First-principles data

Measurements on HgSe (F-43m) find a shear modulus of 14.8 GPa (isotropic average of measured elastic constants).
Task: estimate the PET-OMAD-S (machine-learned potential) result for wurtzite mercury selenide (space group No. 186).
Answer: Voigt–Reuss–Hill shear modulus 12.63 GPa, Hill Young's modulus EH 34.92 GPa, single-crystal elastic constant C11 66.71 GPa, single-crystal elastic constant C12 44.59 GPa, single-crystal elastic constant C13 35.80 GPa and single-crystal elastic constant C33 79.03 GPa